{"compound": "tetragonal BaTiO3", "space_group": "P4mm", "method": "GW (G0W0@LDA)", "theoretical bandgap energy [eV]": 3.39, "experiment": "band gap 3.2 eV (tetragonal, approximate)"}
{"compound": "V4TcAs4", "space_group": "I4/m", "method": "r²SCAN", "mass density [g cm⁻³]": 7.15, "energy above the convex hull of competing phases [meV per atom]": 35, "cohesive energy Ec [eV atom⁻¹]": 4.60, "DOS at the Fermi level [per eV per atom]": 0.69}
{"compound": "Cu2Nd2O5", "space_group": "Pbam", "method": "r²SCAN", "remark": "4f moments left out", "maximum local magnetic moment [μB]": 0.52, "saturation magnetization [T]": 0.00, "energy of the lowest non-ferromagnetic order relative to the ferromagnetic state [meV per magnetic atom]": -96}
{"compound": "Sn2NaN3", "space_group": "Cmc2_1", "method": "HSE06", "theoretical bandgap energy [eV]": 1.89}
{"compound": "Lu2Fe14Co3", "space_group": "R-3m", "method": "r²SCAN", "maximum local magnetic moment [μB]": 2.95, "saturation magnetization [T]": 1.91, "unsigned degree of spin polarisation at EF [%]": 46, "energy of the lowest non-ferromagnetic order relative to the ferromagnetic state [meV per magnetic atom]": 134}
{"compound": "GeSeS", "space_group": "I2_12_12_1", "method": "HSE06", "theoretical bandgap energy [eV]": 2.99}
{"compound": "ScMgCu3S4", "space_group": "P-43m", "method": "r²SCAN", "mass density [g cm⁻³]": 3.73, "energy above the convex hull of competing phases [meV per atom]": 118, "cohesive energy Ec [eV atom⁻¹]": 4.24}
{"compound": "TlOCN", "space_group": "Ima2", "method": "GGA-PBE", "theoretical bandgap energy [eV]": 2.67}
{"compound": "magnesium germanium nitride (MgGeN2)", "space_group": "I-42d", "method": "r2SCANh", "theoretical bandgap energy [eV]": 3.97, "experiment": "MgGeN2 (Pna21): band gap 4.28 eV (film, optical transmittance)"}
{"compound": "Ir6NiHf", "space_group": "P4/mmm", "method": "r²SCAN", "remark": "the magnetic order is undecided", "net spin moment [μ_B/atom]": 0.00}
{"compound": "Cs2PbSnBr6", "space_group": "P4/mmm", "system": "+3.6% uniaxial strain along [100]", "method": "GGA-PBE", "energy relative to the unstrained structure [meV per atom]": 5.937, "uniaxial stress σ (positive in tension) [GPa]": 1.204}
{"compound": "LaCsGeTe4", "space_group": "P2_1", "method": "r2SCAN+rVV10", "me* [m0]": 0.68}